Simulation summary

| formula | space group | system | experiment | theory | remark | result |
|---|---|---|---|---|---|---|
| Ag₃F₁₂Fe₃Ga₂O₃ | R32 | - | - | r²SCAN | - | average volume per atom 13 Å3/atom |
| LiNaO₄Te | I-4 | +1.6% [110] uniaxial strain | - | HSE | - | theoretical VBM–CBM gap 4.8 eV |
| CoK₂O₁₂P₄ | Cc | - | - | r²SCAN+U shifted to the HSE06 gap | - | refractive index n for 589 nm light polarised nearly normal to the b–c plane 1.57; n (λ = 589 nm, E at 6° to c) 1.59; b-axis refractive index at 589 nm 1.59 |
| Ru | Cmcm | - | - | PBEsol+DMFT | - | largest lasting magnetic moment of any d shell in the paramagnetic regime 0.095 μ_B; max. instantaneous d moment 1.585 μ_B; quasiparticle mass enhancement 1.183 |
| Sc2Ni4ZnGa3 | P-4m2 | - | - | r²SCAN | - | volume-normalised absorption cross-section of a small spherical particle in water over 400–700 nm 18 μm²/μm³; volume-normalised absorption cross-section of a small spherical particle in water over 700–1350 nm 5.3 μm²/μm³ |
| Ga₂GeMgN₄ | Pmm2 | - | - | GGA-PBEsol | doubtful: it relaxed to a cell whose proportions differ from the given one's by over 8% | energy relative to the I-42m ordering 59.37 meV atom⁻¹ |
| Al₃Pd₂Sm | P6/mmm | - | - | r²SCAN | - | modulus of rigidity 66.1 GPa; tensile modulus 168 GPa; Poisson's ratio σ 0.27; crystal density 6.91 g/cm3; bulk modulus (K) 120 GPa; A^U 0.06 |
| crystalline TiZrC₂ on a-HfSiO₄, interfacial oxygen 7 nm⁻² | - | - | - | r²SCAN with HSE06 band edges | a learned potential made the glass; doubtful | hole Schottky barrier 4.503 eV |
| BNa₂Pd₃ | P6/mmm | - | - | LDA | - | net magnetization 0.0 μB/atom |
| Fe₃GaSn₂(10-10) surface | P6/mmm | - | - | r²SCAN | - | surface energy per unit area 1.3 J m⁻² |
| AlGa₃P₄ | C222₁ | Si_Ga defect (site 1 of 2), 1 of 12 replaced | - | HSE | doubtful: it includes the strain energy of another functional's geometry | substitutional energy 1.8 eV |
| Pd2Sn | Pnma | (101) surface, ending in Sn over Pd and 2 Pd | - | r²SCAN | - | vertical relaxation of surface tin (negative towards the centre of the slab) -0.10 Å |
| Y2ScGa2 | P4/mbm | - | - | r²SCAN | metallic, and in good metals electrons carry most of the heat | K/G 1.39; longitudinal elastic wave velocity (vl) 5.28 km/s; transverse sound velocity 3.20 km/s; average sound velocity 3.54 km/s; θD 366 K; theoretical minimum κL 0.79 W/(m·K) |
| NpPt₃ | P6₃/mmc | - | - | r²SCAN | - | NN Pt–Pt separation 2.82 Å; dNN(Np–Pt) 2.93 Å |
| BrSSb | Pnma | - | volume 26.18 Å³/atom (diffraction) | r²SCAN+rVV10 | - | average volume per atom 27 Å3/atom |
| LaRuPbSi | P21/m | - | - | HSE | - | heat of formation -0.8 eV per atom |